Values from experiment

[lab-measured] C9H20Br5N (I-4, 70 atoms per cell, 123 K, diffraction): volume of the unit cell = 814.5 Å³
[lab-measured] K2TiF6 (cubic, Fm-3m, Z = 4, high-temperature phase, above 300-350 C): volume of the unit cell = 575.9 Å³
[lab-measured] CaFCl (rorisite, P4/nmm, Z = 2): volume of the unit cell = 103 Å³
[lab-measured] NaFeF3 (Cmcm, 20 atoms per cell): volume of the unit cell = 238.9 Å³
[lab-measured] Ba2Nd2Co4O11 (Pmmm, Z = 1, diffraction): volume of the unit cell = 231.1 Å³
[lab-measured] FeC6O8N14H20 (P-1, Z = 1, 120 K, diffraction): volume of the unit cell = 471.2 Å³
[lab-measured] Ti5Sn3 (D8_8, P63/mcm, 16 atoms per cell): volume of the unit cell = 305.1 Å³
[lab-measured] SnS2 (hexagonal, P-3m1, 3 atoms per cell, single crystal, halogen-free vapor transport, 5% excess sulfur, X-ray diffraction): volume of the unit cell = 68.17 Å³
[lab-measured] C9H11NO2 (P-1, Z = 2, 293 K, diffraction): volume of the unit cell = 420.5 Å³
[lab-measured] Bi4Se3 (R-3m, hexagonal axes, 21 atoms per cell, single crystal): volume of the unit cell = 630 Å³
[lab-measured] SiO2 (α-quartz, P3121, 9 atoms per cell): volume of the unit cell = 113 Å³
[lab-measured] MnO (Fm-3m, Z = 4, diffraction): volume of the unit cell = 87.65 Å³
[lab-measured] C9H5ClN (P21/c, Z = 4, 113 K, diffraction): volume of the unit cell = 643.5 Å³
[lab-measured] Ca2Bi (I4/mmm, Z = 4, diffraction): volume of the unit cell = 368.5 Å³
[lab-measured] SiO2 (rutile, P42/mnm, 6 atoms per cell, 300 K): volume of the unit cell = 46.5 Å³
[lab-measured] C6H15I2N (C2/m, Z = 4, 295 K, diffraction): volume of the unit cell = 1125 Å³
[lab-measured] Ta2C (anti-CdI2 type, P-3m1, Z = 1, neutron powder diffraction): volume of the unit cell = 41.21 Å³
[lab-measured] BaEr2Te4 (Pnma, 28 atoms per cell, single crystal, 153 K, single-crystal X-ray diffraction): volume of the unit cell = 964.2 Å³
[lab-measured] Na2MgAlF7 (I212121, Z = 4, diffraction): volume of the unit cell = 512 Å³
[lab-measured] ErH2 (β, Fm-3m, Z = 4): volume of the unit cell = 134.7 Å³
[lab-measured] H12PdC5N2Cl2 (Pnma, 88 atoms per cell, 120 K, diffraction): volume of the unit cell = 845.9 Å³
[lab-measured] CdCNi3 (cubic anti-perovskite, Pm-3m, 5 atoms per cell): volume of the unit cell = 56.8 Å³
[lab-measured] SiNi2O4 (Fd-3m, Z = 8, 296 K, diffraction): volume of the unit cell = 520.5 Å³
[lab-measured] K2CuH4Cl4O2 (P42/mnm, Z = 2, diffraction): volume of the unit cell = 437.4 Å³
[lab-measured] SrMo6S8 (R-3, hexagonal axes, Z = 3, diffraction): volume of the unit cell = 846.5 Å³
[lab-measured] PtS2 (Cd(OH)2 type, P-3m1, 3 atoms per cell, 293 K, X-ray powder diffraction): volume of the unit cell = 54.78 Å³
[lab-measured] NaTl (NaTl type, Fd-3m, Z = 8, measured at 300 K, corrected to 10 K for thermal expansion): volume of the unit cell = 408.5 Å³
[lab-measured] PrOsPO (P4/nmm, Z = 2): volume of the unit cell = 133.2 Å³
[lab-measured] CdS (wurtzite, P63mc, Z = 2): volume of the unit cell = 99.54 Å³
[lab-measured] C8H20NiO8 (P-1, Z = 1, 293 K, diffraction): volume of the unit cell = 308.9 Å³
[lab-measured] NpAs2 (ZrSiS type, P4/nmm, 6 atoms per cell): volume of the unit cell = 127.4 Å³
[lab-measured] CaB5H3O10 (P21/c, Z = 4, diffraction): volume of the unit cell = 730.1 Å³